DFT results

RbLaS₂ (R3̄m, rhombohedral) | LDA | average volume per atom: 28.9 Å^3/atom; vs lab value: volume = 30.54 Å³/atom (293 K, diffraction)
CaAu4Zn2Sn (R-3m) | r²SCAN | absorption cross section per unit volume of a small sphere in water from 400 to 700 nm: 12 μm²/μm³ | absorption cross section per unit volume of a small sphere in water from 700 to 1350 nm: 2.9 μm²/μm³
F-43m BeS(110) on P63mc ZnO(10-10) | r2SCAN+rVV10 with HSE06 band edges | VBM of the film relative to the substrate: 0.424 eV | CBM of the film relative to the substrate: 1.98 eV
CaBaAs$_2$ (P$\bar{6}$m2, #187), uniaxially strained by +2% along [1$\bar{1}$00] | SG4 | lowest optical phonon frequency at Γ (imaginary shown as negative): 90.20 cm-1